| crystal | symmetry | system | method | remark | result | experiment |
|---|---|---|---|---|---|---|
| NaBa2Ni3O6 | C2/m | - | r²SCAN+U | - | fully spin-polarised energy range at the top of the valence band 0.17 eV; energy of the other spin channel's band edge above the conduction band minimum 0.78 eV | - |
| ZrTiIr6 | Fm-3m | -0.8% strain applied along the [001] axis | TM | - | volume per atom 14.7 Å^3/atom | - |
| B2AsP | P-4m2 | interstitial P | r²SCAN with HSE06 band edges | - | (0/−) defect level above the top of the valence band 0.96 eV; (0/−) defect level below the bottom of the conduction band 0.85 eV | - |
| CsLaIn2Cl6 | R3 | - | r²SCAN+rVV10 | - | computed E_gap 3.51 eV | - |
| Zr4Zn3 | I4/mmm | - | r²SCAN | - | unscreened plasma energy of the conduction electrons 3.60 eV; minimum unscreened plasma energy over polarizations 2.70 eV; lowest plasmon frequency 15.09 eV; absorptance averaged over the solar spectrum in the opaque limit 41 %; luminous transmittance of a 10 nm thick film 20 %; width of the photon-energy range with hyperbolic dispersion 0.00 eV | - |
| 6H-BaFeO3 | P63/mmc | - | r²SCAN+U | - | d ln μ/d ln V of the magnetic moment μ 0.26; modulus of hydrostatic compression 133 GPa | BaFeO3 (Pm-3m): bulk modulus 120 GPa (powder X-ray diffraction in a diamond-anvil cell to 50 GPa) |
| Fe3Rh12Zn | P4/mmm | - | r²SCAN | - | Fermi-level DOS projected onto Fe 3d orbitals (per eV per Fe atom) 0.44; Fermi-level DOS projected onto Rh 4d orbitals (per eV per Rh atom) 0.83; Fermi-level DOS projected onto Zn 3d orbitals (per eV per Zn atom) 0.023 | - |
| zincblende MgSe | - | substitutional Co on the Mg site (CoMg) | r²SCAN+rVV10 with HSE06 band edges | further charges may be stable | (+/0) defect level above the top of the valence band 0.47 eV; (+/0) defect level below the bottom of the conduction band 3.20 eV; (0/−) defect level above the top of the valence band 3.21 eV; (0/−) defect level below the bottom of the conduction band 0.45 eV | - |
| Ba2AuP2 | C2/m | - | r²SCAN+rVV10 | - | plasma energy 0.48 eV; root mean square (RMS) electron velocity on the Fermi surface 2.66 ×10⁵ m/s; λ × ρ0 653 ×10⁻¹⁶ Ω m²; minimum unscreened plasma frequency 0.26 eV; Drude plasma energy (maximum over directions) 0.70 eV; ρλ product along the best axis 352 ×10⁻¹⁶ Ω m² | - |
| Ta4W5 | P-3m1 | - | r²SCAN | - | small-sphere absorption in water over the 400–700 nm range 12 μm²/μm³; small-sphere absorption in water over the 700–1350 nm range 5.0 μm²/μm³ | - |
| Zn2BeO3 | Imm2 | Be interstitial (Be_{i}) | HSE06 | further charges may be stable | (2+/+) defect level above the top of the valence band 3.35 eV; (2+/+) defect level below the bottom of the conduction band 0.22 eV; (+/0) defect level above the top of the valence band 3.52 eV; (+/0) defect level below the bottom of the conduction band 0.06 eV | - |
| CrSb2S6 | C2/m | at 300 K | r²SCAN+rVV10 | metallic, and in good metals electrons carry most of the heat; the lattice part leaves out scattering by electrons, so may be too high | lattice thermal conductivity κL 7.1 W/(m K); isotopically pure lattice thermal conductivity 7.1 W/(m K); lattice thermal conductivity of a polycrystal with 100 nm grains 4.1 W/(m K); phonon thermal diffusivity 4.1 mm²/s; isochoric heat capacity Cv 1.73 MJ/(m³ K); heat-capacity-weighted mean anharmonic linewidth relative to frequency (%) 1.6 | - |
| SrRhCu2Ga4 | R-3m | - | r²SCAN | - | unscreened plasma energy of the conduction electrons 5.05 eV; minimum unscreened plasma energy over polarizations 1.07 eV; lowest plasmon frequency 13.36 eV; negative of the ratio of the real to the imaginary part of the permittivity at 633 nm 0.26; absorptance averaged over the solar spectrum in the opaque limit 40 %; luminous transmittance of a 10 nm thick film 37 % | - |
| Sc3Se2S2 | C2/m | - | PBEsol | - | volume per atom 20.4 Å^3/atom | - |
| V3Fe3Al2 | R3m | - | r²SCAN | - | ΔEf -0.21 eV per atom | - |
| Co4IrRhSi2 | P-4m2 | - | PET-OMat-S (machine-learned potential) | - | volume per atom 11.9 Å^3/atom | - |
| MoSeS | P-3m1 | substitutional Nb on the Mo site (NbMo), in the growth environment that most promotes this defect | r²SCAN+rVV10 with HSE06 band edges | further charges may be stable | charge-state 0 formation energy (EF at the VB maximum) 0.30 eV; charge-state -1 formation energy (EF at the VB maximum) 0.39 eV | - |
| trirutile CoSb2O6 | - | - | r²SCAN+U | - | max. atomic-sphere spin moment ms 2.61 μ_B; relative energy of the lowest-lying non-altermagnetic spin structure (lowest altermagnet taken as zero) -5.3 meV per magnetic atom | ordered moment 3.3 μB (powder, for Co, neutron diffraction) |
| Sr2RuPt3Ge4 | P-4m2 | - | r²SCAN | - | product of resistivity and electron mean free path along the least favourable axis 41.0 ×10⁻¹⁶ Ω m² | - |
| GdMgCuAs2 | P3m1 | - | r²SCAN | - | Mg quadrupolar coupling magnitude 1.87 MHz; highest Mg NQR frequency 0.562 MHz; electric field gradient (EFG) Vzz at copper nuclei 2.55 ×10²¹ V/m²; asymmetry parameter η of the Cu EFG tensor 0.00; Cu quadrupolar coupling magnitude 13.5 MHz; highest Cu NQR frequency 6.77 MHz | - |
| TiNb2Mn3 | P4/mmm | - | PBEsol | - | lowest zone-center optical phonon frequency (negative if imaginary) 98.57 cm-1 | - |
| SbTeAt | C2/m | - | r²SCAN+rVV10 | - | electric field gradient (EFG) Vzz at astatine nuclei -49.6 ×10²¹ V/m²; asymmetry parameter η of the At EFG tensor 0.76 | - |
| AgAlGeS4 | I-4 | uniaxial [001] strain of +2%, laterally clamped | TASK | - | median optical transition energy E_med 7.431 eV | - |
| Ta2NiAs | P21/m | - | r²SCAN, from the optical spectrum | - | free-carrier plasma frequency ωp 3.47 eV | - |